KTlV2Br8 (space group R-3); HSE06 hybrid DFT; calculated least direct gap: 3.30 eV; calculated band gap with spin-orbit coupling: 3.29 eV
SrRh(PO4)2 (space group C2/m); HSE06 hybrid DFT; calculated least direct gap: 1.58 eV
C28H30N4NiO8 (space group P-1, #2); HSE06 hybrid DFT; calculated least direct gap: 3.62 eV
C3H8N4O2 (space group P21/c, #14); r²SCAN+rVV10; calculated least direct gap: 3.47 eV
Ag8GeTe6 (space group Pmn21, #31); HSE06 hybrid DFT; calculated least direct gap: 0.71 eV; calculated band gap with spin-orbit coupling: 0.58 eV; calculated least direct gap with spin-orbit coupling: 0.58 eV [expt.: Ag8GeTe6 (F-43m): optical gap 0.43 eV (293 K, absorption edge), optical gap 0.47 eV (295 K, absorption edge)]
Rb2BaP2O7 (space group R32); HSE06 hybrid DFT; calculated least direct gap: 5.97 eV; calculated band gap with spin-orbit coupling: 5.96 eV
ThPa2O6 (space group P-3m1); HSE06 hybrid DFT; calculated least direct gap: 1.55 eV
Cs3LaPm2S6 (space group C2/m, #12); HSE06 hybrid DFT (remark: 4f levels left out); calculated least direct gap: 3.32 eV
K3TaPo4 (space group I-43m, #217); HSE06 hybrid DFT; calculated least direct gap: 1.54 eV; calculated band gap with spin-orbit coupling: 1.02 eV; calculated least direct gap with spin-orbit coupling: 1.02 eV
RbCaGeBr5 (space group C2/c, #15); HSE06 hybrid DFT; calculated least direct gap: 4.10 eV; calculated band gap with spin-orbit coupling: 4.01 eV
gamma-NaAsSe2 (space group Pc); r²SCAN+rVV10; calculated least direct gap: 1.34 eV [expt.: band gap 1.75 eV (powder, optical absorption edge)]
Ca(N3)2 (space group Fddd); HSE06 hybrid DFT; calculated least direct gap: 4.76 eV; calculated band gap with spin-orbit coupling: 4.76 eV
AgHg2BS4 (space group Pmn21); HSE06 hybrid DFT; calculated least direct gap: 1.64 eV; calculated band gap with spin-orbit coupling: 1.63 eV; calculated least direct gap with spin-orbit coupling: 1.63 eV
TiSe3 (space group P21/m); GW (G₀W₀@HSE06); calculated least direct gap: 0.81 eV; quasiparticle weight at valence top: 0.76; quasiparticle weight at conduction bottom: 0.77; calculated band gap with spin-orbit coupling: 0.69 eV; calculated least direct gap with spin-orbit coupling: 0.77 eV
MnIn2F4 (space group I4/mmm, #139); HSE06 hybrid DFT; calculated least direct gap: 3.18 eV
C10H14O5 (space group P-1, #2); HSE06 hybrid DFT; calculated least direct gap: 4.53 eV; calculated band gap with spin-orbit coupling: 4.53 eV
Li2CdGeS4 (space group Pmn21); HSE06 hybrid DFT; calculated least direct gap: 3.47 eV; density: 3.18 g/cm³; energy above competing phases: -11 meV/atom [expt.: band gap 3.1 eV (powder, diffuse reflectance)]
C6H6O5S (space group P21/c, #14); HSE06 hybrid DFT; calculated least direct gap: 3.95 eV; calculated band gap with spin-orbit coupling: 3.88 eV
LaZnGa2AlP4O (space group P63mc); HSE06 hybrid DFT; calculated least direct gap: 2.06 eV; density: 4.26 g/cm³; energy above competing phases: 51 meV/atom
LuScAl2O6 (space group Pmn21); HSE06 hybrid DFT; calculated least direct gap: 6.95 eV
CuCdAlTe3 (space group Cm); HSE06 hybrid DFT; calculated least direct gap: 1.51 eV
SrSc2O4 (strontium scandate) (space group C2/c, #15); HSE06 hybrid DFT; calculated least direct gap: 5.85 eV; calculated band gap with spin-orbit coupling: 5.82 eV
FeScO3 (space group P63/mmc); HSE06 hybrid DFT; calculated least direct gap: 3.18 eV
MgCoMn3O8 (space group C2/m, #12); HSE06 hybrid DFT; calculated least direct gap: 3.08 eV